DFT results

| crystal | space group | case | theory | remark | result | measured |
|---|---|---|---|---|---|---|
| AlB7N8 | Cm | at 2 GPa | PBE+D3(BJ) | doubtful | hole mass (harmonic mean over directions) 1.070 m_e | - |
| LiBO2 | Aem2 | - | r²SCAN+rVV10 | - | exfoliation energy 22.6 meV/Å² | - |
| MnO | I-4m2 | - | r²SCAN+rVV10 | - | density 4.67 g/cm³; cohesive energy 5.09 eV/atom | MnO (cubic, Fm-3m): cohesive energy = 4.76 eV per atom (atomization enthalpy at 298 K, thermochemical cycle); MnO (manganosite, cubic, Fm-3m): density = 5.37 g/cm³ |
| LaNiSi | I41md | (110) surface, no spin | r²SCAN+rVV10 | - | surface energy 1.40 J/m² | - |
| LiTlSe2 | P-3m1 | - | HSE06 | - | calculated band gap 0.75 eV | - |
| hcp Cd | P6_3/mmc | - | PBEsol | - | density of states within about 0.2 eV of the Fermi level 0.221 states/eV per atom; mean Fermi velocity 13.49 10⁵ m/s; Drude plasma energy (mean over directions) 8.045 eV; Drude plasma energy (in the basal plane) 7.692 eV; Drude plasma energy (along c) 8.708 eV; resistivity times mean free path, ρλ (mean over directions) 11.78 10⁻¹⁶ Ω m² | - |
| LiGa2Br6Cl | P2_1 | - | r²SCAN+rVV10 | - | density 3.30 g/cm³; energy above competing phases 42 meV/atom; cohesive energy 2.91 eV/atom | - |
| ZrAuIn | F-43m | - | HSE06 | - | calculated band gap 0.68 eV | - |
| BaBiO2Cl | Cmcm | - | r²SCAN, Reuss's bound at 300 K | - | Reuss bulk modulus at 300 K by r2SCAN 35 GPa | - |
| α-Zr | P63/mmc | at 2 GPa | PBEsol | - | lowest optical phonon at the zone centre (negative if imaginary) 64.56 cm⁻¹; resistivity from phonons at 300 K (in the basal plane) 53.14 μΩ cm; resistivity from phonons at 300 K (along c) 42.94 μΩ cm; electron-phonon coupling constant λ 0.741; electrons' mean free path at 300 K 3.038 nm | Zr (hcp, P63/mmc): electron–phonon coupling constant = 0.41 (by McMillan's formula, Coulomb pseudopotential taken as 0.13); Zr (hcp, P63/mmc) at ambient pressure: resistivity = 40 μΩ cm (293 K) |
| RbS3Cl | R3m | - | r²SCAN | doubtful | formation energy -0.47 eV per atom | - |
| CeB2C | R-3m | - | time-dependent LDA | - | main peak of electron energy loss by TDDFT 31.0 eV | - |
| Na7LiS4 | P-43m | - | PBEsol | doubtful | mean Grüneisen parameter at 300 K 1.411 | - |
| Ga2SnGe2Te3 | R3m | - | r²SCAN+rVV10 | - | magnetic moment 0.00 μB per atom | - |
| AuCuIn2 | P-3m1 | - | PBE | - | volume 21.2 Å³ per atom | - |
| LuNiSn4 | Cmcm | - | PBEsol | - | formation energy -0.39 eV per atom | - |
| PdCuSn | P6_3/mmc | compare: mixture | LDA | - | volume in LDA 15.51 Å³ per atom; formation energy in LDA -0.207 eV per atom | - |
| ReAl | P4/nmm | - | r²SCAN+rVV10 | - | highest plasma frequency of any direction 2.24 eV; difference between the highest and the lowest plasma frequency 0.28 eV | - |
| Zr2Fe3Al | P6_3/mmc | - | r²SCAN | - | formation energy -0.31 eV per atom | - |
| CsAgBr2 | Cmcm | - | HSE06 | - | calculated band gap 3.31 eV | - |
| SrCdSn2O6 | R3 | - | a calculation of effective masses (r²SCAN on HSE06's structure, without spin-orbit coupling) | - | hole mass in the lightest direction 2.91 mₑ; hole mass in the heaviest direction 6.12 mₑ; holes' distance to the next band at their edge 0.17 eV; least vertical distance from the electrons' band to the next, near its edge, in r2SCAN 3.03 eV; holes' least distance to the next band, among the states near their edge 0.00 eV | - |
| V2Fe4H | P4/mmm | - | r²SCAN | - | root-mean-square Fermi velocity 4.06 10⁵ m/s; excess of the majority spin's squared plasma frequency over the minority's 2.6 eV² | - |
| zinc-blende BP | F-43m | - | PBEsol | - | calculated band gap 1.11 eV | band gap = 2.0 eV (298 K) |
| CsKNb2O6 | I4mm | no spin | r²SCAN | - | volume 16.9 Å³ per atom | - |
| Tl2PbCdTe4 | I-42m | - | HSEsol | - | calculated band gap 0.00 eV | - |
| cubic K2SiF6 | - | - | HSE06 | - | calculated least direct gap 9.93 eV | optical gap = 9.6 eV (powder, 7.3 K, exciton peak in synchrotron VUV luminescence excitation spectrum) |
| Sc2InN3 | P-3m1 | C incorporated on the N sublattice (next to 6 Sc), 1 in 12 | MACE-MPA-0 (machine-learned potential) | - | substitution energy 3.03 eV | - |
| TlCuSe | P4/nmm | - | HSE06 | - | calculated least direct gap 1.49 eV | - |
| LiLa2Cd | Fm-3m | - | r²SCAN | - | density 5.48 g/cm³; cohesive energy 2.79 eV/atom; states at Fermi level 0.99 per eV per atom | - |
| AlBP2 | P3m1 | - | PET-OMAD-S (machine-learned potential) | - | elastic constant C11 155.3 GPa; elastic constant C12 50.55 GPa; elastic constant C13 75.99 GPa; elastic constant C33 233.1 GPa; elastic constant C44 -107.6 GPa | - |
| LaNi5 | F-43m | - | r²SCAN | - | volume 14.0 Å³ per atom | LaNi5 (P6/mmm): volume = 14.42 Å³/atom (diffraction) |
| LaInSn2 | P4/mmm | - | r²SCAN | - | magnetic moment 0.00 μB per atom | - |